First-principles data

formula	symmetry	case	observed	method	remark	volume [Å³ per atom]
ZnPt15Mg4	#123	-	-	r2SCAN	-	15.1
Zn2Pt3Mo	#123	-	-	r2SCAN+SOC	-	14.5
CoHf2B2	#127	-	-	r2SCAN	-	12.4
ZrSc2O5	#15	-	-	r2SCAN	-	12.4
As2S3	P63cm	-	As2S3 (P21/c): volume 23.38 Å³/atom (diffraction)	r2SCAN+rVV10	-	25.6
NpSc2O6	#136	-	-	r2SCAN	-	12.8
carbon diselenide	#64	-	-	optB88-vdW	-	28.4
MgCdSeTe	#160	-	-	r2SCAN	-	30.8
SnNpK2S4	#10	-	-	r2SCAN+rVV10	-	26.6
gray As	R-3m	at 2 GPa	As (R-3m) at ambient pressure: volume 21.52 Å³/atom (299 K, diffraction)	rev-vdW-DF2	-	21.1
ZrPS	#129	-	-	PBEsol	-	16.4
MgCaRb2F6	#225	-	-	r2SCAN	-	15.2
HfTi2Se6	P-31m	-	-	r2SCAN+rVV10	-	23.1
CuNiZrSi2	#119	-	-	HSE06	-	13.9
Ba2Pd2TeSeO12	C2	-	-	r2SCAN	-	14.8
Zr2O	#164	-	-	r2SCAN	-	16.1
Nb2SnPbS4	#156	NM calculation	-	r2SCAN+rVV10	-	21.3
PbTiO3	R-3	-	PbTiO3 (P4mm): volume 12.67 Å³/atom (158 K, diffraction)	HSE06+D3	-	14.7
Mo3S2Te4	#156	-	-	vdW-DF-cx	-	23.3
Pt5NiAs	#123	-	-	r2SCAN	-	15.5
Ti3Ni5Al4	Pmm2	-	-	PBEsol	-	13.0
C7H6BrCl	Pna21	-	-	r2SCAN+rVV10	-	12.0
NbSbO4	#2	-	NbSbO4 (Pna21): volume 13.47 Å³/atom (diffraction)	r2SCAN	-	13.9
NiZnF5	#15	-	-	r2SCAN+U	-	11.6
rock-salt protactinium nitride	-	-	-	r2SCAN	-	15.1
RhIrMnTa	#47	-	-	r2SCAN	doubtful: it relaxed to a cell whose proportions differ from the given one's by over 8%	14.8
CdK5P2I	#194	-	-	r2SCAN	-	36.3
Zr3CP	#63	-	-	r2SCAN	-	16.7
BiCdCaK2Sb	#24	-	-	HISS	-	35.9
NaBaNpCl6	P-31c	-	-	r2SCAN+U	-	32.6
Al6Ti2Y	#191	-	-	r2SCAN	-	17.5
Ba8Sr3CaN4Bi4	#139	-	-	r2SCAN	-	32.0